Q: What volume of the conventional unit cell has been measured for C7H11N3O (P21/m, Z = 2, 123 K, diffraction)?
A: 399.7 Å³, or 9.08 Å³ per atom.

Q: What volume of the conventional unit cell has been measured for SrCuSb (P63/mmc, Z = 2, powder, X-ray diffraction)?
A: 155.3 Å³, or 25.89 Å³ per atom.

Task: give the experimental result for MoC (simple hexagonal, P-6m2, Z = 1).
Answer: volume of the conventional unit cell 20.47 Å³, or 10.23 Å³ per atom

Task: give the experimental result for Ca(BO2)2 (Pbcn, 28 atoms per cell, powder X-ray diffraction).
Answer: volume of the conventional unit cell 308.9 Å³, or 11.03 Å³ per atom

Q: What volume of the conventional unit cell has been measured for BeO (wurtzite, P63mc, 4 atoms per cell, 293 K)?
A: 27.51 Å³, or 6.88 Å³ per atom.

Q: What volume of the conventional unit cell has been measured for AlFeO3 (Pna21, Z = 8, 298 K, diffraction)?
A: 394 Å³, or 9.85 Å³ per atom.

Q: What volume of the conventional unit cell has been measured for YbGeBiO5 (Pbca, 64 atoms per cell, 295 K, diffraction)?
A: 892.2 Å³, or 13.94 Å³ per atom.

Q: What volume of the conventional unit cell has been measured for InS (orthorhombic, Pnnm, 8 atoms per cell, single crystal, 275 K, single-crystal X-ray diffraction)?
A: 187 Å³, or 23.38 Å³ per atom.

Task: give the experimental result for Fe7W6 (μ, R-3m, hexagonal axes, 39 atoms per cell).
Answer: volume of the conventional unit cell 505.8 Å³, or 12.97 Å³ per atom

Q: What volume of the conventional unit cell has been measured for K2SnCl6 (K2PtCl6 type, Fm-3m, Z = 4)?
A: 988 Å³, or 27.45 Å³ per atom.

Task: give the experimental result for Er2CuTe2S2O14 (P-1, Z = 1, 298 K, diffraction).
Answer: volume of the conventional unit cell 277.9 Å³, or 13.23 Å³ per atom

Task: give the experimental result for YS (Fm-3m, Z = 4, powder X-ray diffraction).
Answer: volume of the conventional unit cell 165.4 Å³, or 20.67 Å³ per atom

Q: What volume of the conventional unit cell has been measured for TmMn6Sn6 (P6/mmm, Z = 1)?
A: 237.5 Å³, or 18.27 Å³ per atom.

Task: give the experimental result for NaTaN2 (R-3m, hexagonal axes, 12 atoms per cell, 293 K, powder X-ray diffraction).
Answer: volume of the conventional unit cell 144.3 Å³, or 12.03 Å³ per atom

Task: give the experimental result for Al2NiO4 (Fd-3m, Z = 8, powder X-ray diffraction).
Answer: volume of the conventional unit cell 520.5 Å³, or 9.29 Å³ per atom

Q: What volume of the conventional unit cell has been measured for CsCdF3 (Pm-3m, Z = 1)?
A: 89.31 Å³, or 17.86 Å³ per atom.